Measured properties

When Tb3Ga5O12 (garnet, Ia-3d, Z = 8) is measured, the unit cell volume is 1884 Å³.

When Ti2Pd (I4/mmm, 6 atoms per cell, X-ray powder diffraction) is measured, the unit cell volume is 96 Å³.

Researchers measured FeBi4S7 (C2/m, 24 atoms per cell, 293 K, diffraction) and found that its unit cell volume is 588.2 Å³.

Researchers measured SiC (2H, P63mc, Z = 2) and found that its unit cell volume is 41.35 Å³.

When Rh (fcc, Fm-3m, 4 atoms per cell) is measured, the unit cell volume is 55 Å³.

When TaTlCu2S4 (Ama2, 32 atoms per cell, diffraction) is measured, the unit cell volume is 738.1 Å³.

When DyFe4Cu3O12 (Pn-3, Z = 2, 100 K, diffraction) is measured, the unit cell volume is 388.5 Å³.

Researchers measured LaMg2Ni9 (R-3m, hexagonal axes, 36 atoms per cell, single crystal XRD) and found that its unit cell volume is 501.3 Å³.

When Rb (bcc, Im-3m, 2 atoms per cell) is measured, the unit cell volume is 176.6 Å³.

When BaBi4Ti4O15 (Aurivillius, tetragonal, I4/mmm, 48 atoms per cell) is measured, the unit cell volume is 623.5 Å³.

Researchers measured EuLaCuS3 (Pnma, 24 atoms per cell, powder X-ray diffraction) and found that its unit cell volume is 527.9 Å³.

Researchers measured C2H2Br (P21/c, Z = 8, 173 K, diffraction) and found that its unit cell volume is 536 Å³.

When Ba2Y2CuPtO8 (Pnma, 56 atoms per cell, diffraction) is measured, the unit cell volume is 774.2 Å³.

Researchers measured Fe5Si3O12 (Ia-3d, Z = 8, diffraction) and found that its unit cell volume is 1610 Å³.

When ZrMnP (orthorhombic TiNiSi-type, Pnma, Z = 4, single crystal, 293 K, Pnma setting, single-crystal X-ray diffraction) is measured, the unit cell volume is 175.9 Å³.

When PuSb (Fm-3m, Z = 4, diffraction) is measured, the unit cell volume is 241.2 Å³.